Calculated properties

Within r2SCAN+rVV10, with polar phonons by Feynman's polaron, Sr2MgP2 (Cmc21) is found to have a mass of the electrons' large polaron of 0.460 mₑ.
kesterite Cu2ZnGeS4 (I-4) was studied in HSE06 hybrid DFT, where its calculated least direct gap equals 1.95 eV. Measurements on Cu2ZnGeS4 (I-4) find a band gap of 2.25 eV (single crystal, spectroscopic ellipsometry at room temperature).
Within r2SCAN meta-GGA, Cs$_{2}$O$_{4}$Os (#193) is found to have a density of 6.07 g/cm³, an energy above competing phases of -16 meV/atom and a cohesive energy of 4.52 eV/atom.
BaMg$_{4}$Si$_{3}$ (#123) was studied in r2SCAN meta-GGA, where its net magnetic moment equals 0.00 μB per atom.